First-principles data

## CoSrGe (P4/nmm, tetragonal)
r2SCAN+SOC results
orbital moment μ_L of Co with magnetisation parallel to [1 −1 0]: 0.076 μ_B
orbital moment μ_L of Co for spins parallel to the c axis: 0.061 μ_B

## Al3Zr3Si2 (P-62m, hexagonal)
DFT (r2SCAN) results
interband contribution to ε_2 at 3 eV: 20
interband contribution to ε_2 at 5 eV: 13

## Nb14Ba13O42 (P-1, triclinic), (1-10) surface plane
DFT (r2SCAN) results
surface energy γ: 1.27 J/m²

## HfCrCN (Cm, monoclinic)
DFT (r2SCAN) results
cell length a: 5.435 Å
b-axis length: 3.163 Å
lattice parameter c: 5.283 Å

## CoK2O3 (C2/m, monoclinic)
DFT (r2SCAN) results
volumetric mass density: 2.91 g/cm^3
formation energy with respect to competing phases: 31 meV/atom
E_coh: 3.96 eV per atom

## baddeleyite-type TiO2 (P21/c), F on O's site, site 4e at 0.44 0.18 0.65
r2SCAN with HSE06 band edges results
remark: further charges may be stable
number of unpaired electrons per defect of charge +1: 0.00
number of unpaired electrons per defect of charge 0: 1

## TlAuPaTe3 (P21/m)
r2SCAN+rVV10 results
absolute value of the spin moment μ_S at the Pa site (SOC included): 0.79 μ_B

## Pd20Sr3Ge6 (Fm-3m, cubic)
DFT (r2SCAN) results
ħω_p (intraband, unscreened): 3.13 eV
energy of the lowest-lying plasmon: 23.04 eV
plasmonic figure of merit −ε′/ε″ at 633 nm: 0.35
solar absorptivity of the opaque material: 44 %
T_vis of a 10 nm film: 34 %
mean ε2 over 800–2500 nm (interband only, no Drude term): 31

## VMg2LaN4 (Pmn21, orthorhombic)
hybrid DFT (HSE06) results
ε_∞: 5.57
index of refraction (n): 2.36
birefringence δ: 0.166
sub-gap reflectivity R: 0.164
electronic part of the polarisability (α_el): 16.2 Å³ per formula unit

## α-SnSe (Pnma, orthorhombic)
r2SCAN+rVV10 results
V/N: 27.3 Å³/atom
experimental value: SnSe (Fm-3m): volume 27.27 Å³/atom (diffraction)

## SnMgBaSb2 (Cmc21, orthorhombic), n-type carriers
r2SCAN+SOC results
remark: The undoped crystal's own electrons and holes change the coefficient by 10 μV/K or more up to 10²⁰ per cm³ at 300 K, up to 10²⁰ at 600 K and up to 10²⁰ at 900 K, and the second set's often at heavier doping and lower temperature too. Those values hang on the overlap, and on giving electrons and holes the same relaxation time. r2SCAN can close a real gap. HSE06 gives these bands no gap
900 K Seebeck coefficient when doped to 1e+18 carriers per cubic centimeter: -20 μV/K
900 K Seebeck coefficient when doped to 1e+19 carriers per cubic centimeter: -20 μV/K
900 K Seebeck coefficient when doped to 1e+20 carriers per cubic centimeter: -25 μV/K
900 K Seebeck coefficient when doped to 1e+21 carriers per cubic centimeter: -42 μV/K

## ZnMg14CaO16 (P4/mmm, tetragonal)
DFT (r2SCAN) results
energy above the convex hull: 42 meV/atom
E_coh: 5.14 eV per atom
volumetric mass density: 3.77 g/cm^3

## Na2CuN4O12 (P21/c, monoclinic)
DFT (r2SCAN) results
magnetic moment: 0.05 Bohr magnetons per atom

## MgRb2H3F (Immm, orthorhombic)
r2SCAN shifted to the HSE06 gap results
n (E ∥ a, λ = 589 nm): 1.69
refractive index at 589 nm for light polarized along b: 1.63
n (E ∥ c, λ = 589 nm): 1.68

## P2S3 (P21/c)
HSE06+D3 results
V/N: 21.0 Å³/atom

## MoSi2O6 (C2/c, monoclinic)
hybrid DFT (HSE06) results
calculated lowest direct bandgap: 1.84 eV